First-principles data

When AlB2-type NbB2 [P6/mmm] is calculated with PBEsol+DMFT, the Sommerfeld constant is 2.712 mJ/(mol K²). Experimentally, it has a Sommerfeld coefficient of 2.22 mJ/(mol K²) (roughly, below 10 K, by relaxation calorimetry, on a polycrystal).
We ran r²SCAN on AuAg2F6 [C2/c] and found that its energy above the convex hull is 70 meV atom⁻¹, its cohesive energy is 2.84 eV per atom, its DOS at the Fermi level is 0.14 per eV per atom, its unenhanced Sommerfeld coefficient γ is 2.97 mJ/(mol K²), its ρ is 6.15 g/cm3 and its energy of formation including the spin-orbit interaction is -1.246 eV per atom.
When GaV3N [Pm-3m] is calculated with r²SCAN, the energy above the convex hull is 72 meV atom⁻¹, the cohesive energy is 5.03 eV per atom, the DOS at the Fermi level is 0.71 per eV per atom, the unenhanced Sommerfeld coefficient γ is 8.30 mJ/(mol K²) and the ρ is 6.35 g/cm3.
We ran r²SCAN on Be2TeSe [P-4m2] and found that its C_v(50 K) is 19.6 J/(mol K), its C_v(100 K) is 40.8 J/(mol K), its C_v(200 K) is 67.6 J/(mol K), its C_v(298 K) is 81.6 J/(mol K), its C_v(600 K) is 94.4 J/(mol K) and its C_v(1000 K) is 97.6 J/(mol K).